{"formula": "amorphous O66.67Zr33.33", "case": "Rh incorporated on the Zr site (Rh_{Zr}), mean across sites", "xc": "HSE06", "remark": "this method failed its lab check; a learned potential made the glass", "E(+/0) - E_VBM [eV]": 1.36, "E_CBM - E(+/0) [eV]": 3.85, "E(0/-) - E_VBM [eV]": 1.95, "E_CBM - E(0/-) [eV]": 3.26, "E(-/2-) - E_VBM [eV]": 3.40, "E_CBM - E(-/2-) [eV]": 1.81}
{"formula": "Rb2LiAlH6", "sg": "P-3m1", "case": "neutral Li vacancy, 60-atom cell, from the pure elements", "xc": "SevenNet-l3i5 (machine-learned potential)", "formation energy [eV]": 1.3}
{"formula": "LaMoN3", "sg": "Ama2", "xc": "LDA", "atomic volume [Å³ per atom]": 15}
{"formula": "AlPt5Fe4", "sg": "P4/mmm", "xc": "r2SCAN", "magnetization M [μ_B/atom]": 1.4}
{"formula": "Fe4NiIr2", "sg": "C2/c", "xc": "r2SCAN", "largest spin magnetic moment in an atom-centered sphere [Bohr magnetons]": 3.03, "stabilization energy of the best altermagnetic state over the best competing magnetic state [meV per magnetic atom]": -147}
{"formula": "NiZr2Ge", "sg": "P21/m", "xc": "vdW-DF-C09", "DOS within ~0.2 eV of E_F [states/eV per atom]": 0.953}
{"formula": "C20H16Br4FeS8Se8", "sg": "P-1", "case": "-2.4% equibiaxial strain in (010), other strain components zero", "xc": "HSE06+D3(BJ)", "magnetization M [μ_B/atom]": 0.1}
{"formula": "Ti2CaSrGe2O10", "sg": "P21", "case": "calculated at 300 K", "xc": "r2SCAN", "lattice thermal conductivity along the a axis [W/m·K]": 3.4, "lattice contribution to the b-axis thermal conductivity [W/m·K]": 3.3, "κ_L along c [W/m·K]": 2.9}
{"formula": "Y2WO6", "sg": "P212121", "case": "O vacancy, site 4a at 0.08 0.84 0.03", "xc": "HSE06", "remark": "further charges may be stable", "E(2+/0) - E_VBM [eV]": 3.98, "E_CBM - E(2+/0) [eV]": 1.01}
{"formula": "Ni3CoSc2", "sg": "R-3m", "xc": "r2SCAN", "theoretical density [g cm⁻³]": 6.67}
{"formula": "NiTi3Sb2P6O24", "sg": "R3", "xc": "r2SCAN+U", "Sb 5p electron count per atom (filled states)": 1.3, "centre of gravity of the occupied Sb 5p states with respect to the top of the valence band [eV]": -6.37, "P 3p electron count per atom (filled states)": 1.0, "centre of gravity of the occupied P 3p states with respect to the top of the valence band [eV]": -7.54, "O 2p electron count per atom (filled states)": 4.9, "centre of gravity of the occupied O 2p states with respect to the top of the valence band [eV]": -5.40}
{"formula": "CrCu2SiSe4", "sg": "Pmn21", "case": "+1.2% isotropic strain within the (100) plane", "xc": "vdW-DF2", "DOS within ~0.4 eV of E_F [states/eV per atom]": 0.379, "spin polarisation near the Fermi level [%]": 98.39, "largest local magnetic moment (spin contribution) [Bohr magnetons]": 3.585}
{"formula": "spinel Sc2MgTe4", "xc": "r2SCAN", "computed minimum direct energy gap [eV]": 0.79}
{"formula": "TbVO4 (110) (I41/amd)/4H SiC (10-10) junction", "xc": "r2SCAN+rVV10", "separation work [J/m2]": 1.89, "minimum interfacial distance [Å]": 1.64, "dipole-induced potential shift at the interface [eV]": -0.40}
{"formula": "Ca4NH5", "sg": "R-3m", "xc": "diffusion Monte Carlo on cohesion (with LDA's fixed nodes)", "atomisation energy per atom calculated with diffusion QMC [eV/atom]": 3.10}
{"formula": "LiTiCoH6", "sg": "F-43m", "xc": "r2SCAN", "T_C [K]": 663, "magnetic ordering temperature in the mean-field approximation [K]": 937, "Curie–Weiss θ [K]": 830, "magnon energy bandwidth [meV]": 806, "magnon stiffness [meV Å²]": 691, "exchange stiffness coefficient [pJ/m]": 9.2}
{"formula": "VCu3O6", "sg": "Cmc21", "xc": "a test of r2SCAN+U's magnetic order (no splitting calculated)", "remark": "not an altermagnet", "average altermagnetic spin splitting (HSE06) [eV]": 0.000}
{"formula": "NbCu3SeTe3", "sg": "R3m", "xc": "MACE-MPA-0+D3(BJ) (machine-learned potential)", "lowest zone-center optical phonon frequency (negative if imaginary) [cm-1]": 55.04}
{"formula": "Sn2Au3Pd4", "sg": "C2/m", "xc": "r2SCAN+SOC", "DOS within ~0.2 eV of E_F [states/eV per atom]": 0.300}
{"formula": "C16H13BN2", "sg": "P21", "xc": "HSE06", "computed bandgap [eV]": 2.9}
{"formula": "YbSnTeO6", "sg": "P312", "xc": "r2SCAN", "V_zz(Sn) [×10²¹ V/m²]": 6.39, "η_Q(Sn)": 0.00, "V_zz(Te) [×10²¹ V/m²]": 3.33, "η_Q(Te)": 0.00, "V_zz(O) [×10²¹ V/m²]": 9.82, "η_Q(O)": 0.92}
{"formula": "CaVO(AsO4)", "sg": "P21", "xc": "r2SCAN", "K/μ": 1.54, "P-wave velocity V_P [km/s]": 6.11, "S-wave velocity V_S [km/s]": 3.60, "Debye sound velocity v_D [km/s]": 3.99, "Debye temperature [K]": 515, "κ_L,min [W/m·K]": 1.4}
{"formula": "kappa-aluminum(III) oxide", "case": "Gd incorporated on the Al sublattice (Gd_{Al}), Wyckoff site 4a, x = 0.17, y = 0.03, z = 0", "xc": "HSE06", "remark": "4f levels left out", "E(+/0) - E_VBM [eV]": 0.66, "E_CBM - E(+/0) [eV]": 6.34}
{"formula": "Fe4ZrHf", "sg": "F-43m", "xc": "r2SCAN", "ε_2^inter(3 eV)": 14, "ε_2^inter(5 eV)": 9.3}
{"formula": "M'-LuTaO4", "sg": "P2/c", "case": "+1% biaxial strain in the (100) plane", "xc": "r2SCAN", "m_e* [m0]": 2.04}
{"formula": "WVO4", "sg": "Pna21", "xc": "r2SCAN+U", "DOS effective mass m_d* of the conduction band [m0]": 2.0, "effective density of states in the conduction band at 300 K [per cm³]": 7.3e+19, "ΔE to next CB (same spin) [eV]": 0.00, "separation between E_c↑ and E_c↓ [eV]": 0.74, "valence-band hole effective mass [m0]": 1.5, "density of states effective mass of holes [m0]": 1.2}
{"formula": "SbAlCl6", "sg": "C2/m", "case": "-1% isotropic strain within the (010) plane", "xc": "HSE06+D3", "computed bandgap [eV]": 4.5}
{"formula": "AlIn3P4", "sg": "P-43m", "case": "vacant P site (Va_{P})", "xc": "r2SCAN with HSE06 band edges", "remark": "further charges may be stable", "zero-phonon line energy E_ZPL for capture of a hole by the defect with charge -1 [eV]": 1.23, "Franck-Condon shift d_FC for capture of a hole by a center of charge -1 [eV]": 0.47, "average phonon energy ⟨ħω⟩ for hole trapping at a defect of charge -1 [meV]": 17, "lower bound on the Huang–Rhys factor S for hole capture in charge state -1": 28.0, "classical hole capture barrier (q = -1) [eV]": 0.30, "free-to-bound emission peak (radiative hole capture, initial q = -1) [eV]": 0.75}
{"formula": "Ag2Hf", "sg": "I4/mmm", "xc": "r2SCAN", "(ρλ)_max (worst transport axis) [×10⁻¹⁶ Ω m²]": 28.7, "degree of spin polarization of the current [%]": -1}
{"formula": "MgPb2Ba3O6", "sg": "P-3m1", "xc": "HSE06", "computed bandgap [eV]": 2.9}
{"formula": "RbSn2Br5", "sg": "I4/mcm", "lab value": "optical gap = 3.2 eV (powder, optical spectroscopy)", "xc": "r2SCAN", "computed minimum direct energy gap [eV]": 2.87}
{"formula": "Si0.8Sr0.2O1.31N0.33/GaN insulator-semiconductor interface", "xc": "dielectric-dependent PBE0", "remark": "a learned potential made the glass", "computed dielectric film band gap (E_g) [eV]": 6.974}